LaB2C4 (space group C2/c) / PBEsol, at 300 K with vibrations / vibrationally corrected PBEsol equilibrium volume at 300 K 12.00 Å^3/atom
TaFeRu2 (space group Fm-3m) / r2SCAN / theoretical electronic band gap 0.00 eV
LiCd2Te2F13 (space group C2) / r²SCAN+D4 / density 4.68 g/cm3
AlTiSe3 (space group Pnma) / the learned potential PET-MAD, at its own relaxed structure and not DFT's / MLIP-relaxed volume 24.56 Å^3/atom / MLIP formation energy (MLIP-relaxed structures) -1.133 eV atom⁻¹ / formation energy with respect to competing phases, with relaxations and energies from the same ML interatomic potential 59 meV per atom
rosiaite-type SrSb2O6 / PBEsol / theoretical electronic band gap 2.91 eV; vs observed: band gap = 5.0 eV (powder, optical)
CrO(OH) (space group Pnma) / r²SCAN+rVV10 / density 4.41 g/cm3 / decomposition energy (negative if stable) -22 meV per atom / atomisation energy per atom 4.92 eV atom⁻¹; vs observed: density = 4.286 g/cm³ (bracewellite, X-ray density)
La3ScN (space group Pm-3m) / r2SCAN (remark: without LO-TO splitting) / highest Γ-point phonon frequency 226 1/cm
CsB2C4 (space group P-62m) / r2SCAN / formation energy per atom -0.04 eV atom⁻¹
TiVGaC (space group P-6m2) / r2SCAN / theoretical electronic band gap 0.00 eV
Y4ScNi2Bi (space group I4/mcm) / PBE / volume 24.6 Å^3/atom
LaNi2B2C (space group I4/mmm) / PBEsol / unit-cell parameter a 3.747 Å / unit cell dimension c 9.724 Å / density 7.054 g/cm3 / average nearest-neighbor distance 1.886 Å; vs observed: a = 3.793 Å (298 K)
Al2PSb (space group P-4m2), under uniaxial strain of +2% in the [100] direction, other dimensions fixed / PBEsol / average nearest-neighbor distance 2.484 Å / shortest Sb–X distance (X in the first shell) 2.622 Å / longest center-to-vertex distance in the Sb coordination polyhedron 2.633 Å
CuAg3Br4 (space group Pm-3m) / PBEsol / speed of sound (shear waves, polycrystal) 1.296 km s⁻¹ / θD from the mean sound velocity 156.3 K
beta-GaO(OH) / HSE06 / theoretical electronic band gap 5.30 eV; vs observed: GaO(OH) (α, Pnma): optical gap = 5.27 eV (direct allowed transition, sol-gel dip-coated film on quartz, UV-VIS absorption)
Pd, -1.2% [001] uniaxial strain / PBEsol / density 12.17 g/cm3 / average nearest-neighbor distance 2.730 Å / shortest Pd–X distance (X in the first shell) 2.730 Å / longest center-to-vertex distance in the Pd coordination polyhedron 2.754 Å / mean ε_trans 0.525 %; vs observed: unstrained Pd (Fm-3m): density = 12 g/cm³ (near STP)
LiGeAsTe (space group Pca21) / r2SCAN / net magnetic moment μ 0.00 μ_B/atom
LiHg2In2 (space group I4/mmm), spin-restricted / r2SCAN / volume 23.3 Å^3/atom
Be(OH)F (space group Pmn21) / HSE06 / volume 7.3 Å^3/atom
SrCaCd (space group P4/mbm) / r2SCAN / theoretical electronic band gap 0.00 eV
YTeSe (space group Immm) / r²SCAN+rVV10 / transparency bandwidth above the lowest plasmon energy 0.00 eV / width of the hyperbolic energy window 1.90 eV / chroma √(a*² + b*²) 17 / lightness L* 66 / a* 4 / yellowness (b*) 17
fluorite-type PtGa2 / PBEsol / DOS near EF (about ±0.2 eV) 0.378 states/eV per atom / Fermi velocity averaged over the Fermi surface 10.62 10⁵ m/s / direction-averaged Drude plasma frequency 8.246 eV / ρ0λ averaged over transport directions 8.103 10⁻¹⁶ Ω m²
RbCaSb (space group P4/nmm) / PBEsol / frequency of the lowest Γ-point optical mode (negative values denote imaginary frequencies) 46.30 1/cm / mean phonon thermal conductivity κph at a temperature of 300 K 1.270 W/m·K / lattice thermal conductivity perpendicular to the c axis at 300 K 1.482 W/m·K / κph ∥ c at 300 K 0.844 W/m·K / isotopically pure lattice thermal conductivity κ_pure at 300 K, averaged over x, y and z 1.286 W/m·K
MoCoAgCu (space group F-43m) / revPBE / net magnetic moment μ 0.24 μ_B/atom
wurtzite CdSe (space group P63mc) / PBEsol / B0 52 GPa; vs observed: bulk modulus = 53 GPa